Simulation summary

compound  symmetry  case  method  remark  result  experiment
NbMo<sub>2</sub>S<sub>3</sub>Se<sub>3</sub>  #156  -0.5% [1-100] uniaxial strain  r²SCAN+rVV10  -  electronic density of states near the Fermi level (within about 0.2 eV) 0.302 states/eV per atom  -
Na2SrTi3Se6  C2/m  -  revTPSS  the magnetic order is undecided  maximum on-site magnetic moment 0.99 μ_B; saturation magnetisation μ_0M_s 0.04 T; absolute spin polarisation at the Fermi level 6 %; min(E<sub>non</sub>-FM) − E<sub>FM</sub> -9 meV per magnetic atom  -
Mn<sub>2</sub>Rh<sub>3</sub>Sb  #164  -  r2SCAN  -  magnetic moment per atom 1.7 μB/atom  -
SrPt2GeSb  P21/m  -  r2SCAN  -  resistivity–mean free path product along the worst axis 34.0 ×10⁻¹⁶ Ω m²  -
Sr2NF  Fd-3m  -  SevenNet-l3i5+D3(BJ) (machine-learned potential)  -  heat of formation -2.0 eV per atom  -
Cr2S3Se  P3m1  -0.5% biaxial strain in the (0001) plane  optB88-vdW  -  strain energy 0.647 meV/atom; avg. in-plane stress (+ = tension) -1.225 GPa  -
Y<sub>2</sub>Ir<sub>4</sub>GaGe<sub>3</sub>  #115  -  r2SCAN  -  resistivity–mean free path product along the worst axis 23.0 ×10⁻¹⁶ Ω m²  -
MgZr<sub>8</sub>  #191  -  v2-sregTM  -  electronic density of states near the Fermi level (within about 0.2 eV) 0.904 states/eV per atom  -
RbY(SeO<sub>3</sub>)<sub>2</sub>  #62  -  r2SCAN  -  cell volume per atom 18 A^3/atom  volume 17.33 Å³/atom (298 K, diffraction)
NbAl<sub>5</sub>  #190  -  r2SCAN  -  magnetic moment per atom 0.0 μB/atom  -
interface of Ge with AlAs<sub>0.75</sub>P<sub>0.25</sub>, pseudomorphic on GaAs(110)  -  -  HSE06+SOC  this method failed a lab check: barrier for electrons  conduction band offset (AlAs<sub>0.75</sub>P<sub>0.25</sub> relative to Ge) -0.0710 eV  -
ZrWGe  #189  -  r2SCAN  doubtful  ab-plane electron-phonon resistivity at 300 K 313.6 μΩ-cm; ρ<sub>ph</sub>(300 K) along c 129.7 μΩ-cm; electron-phonon mass enhancement parameter λ 1.608; electronic MFP λ<sub>e</sub> (T = 300 K) 0.940 nm  -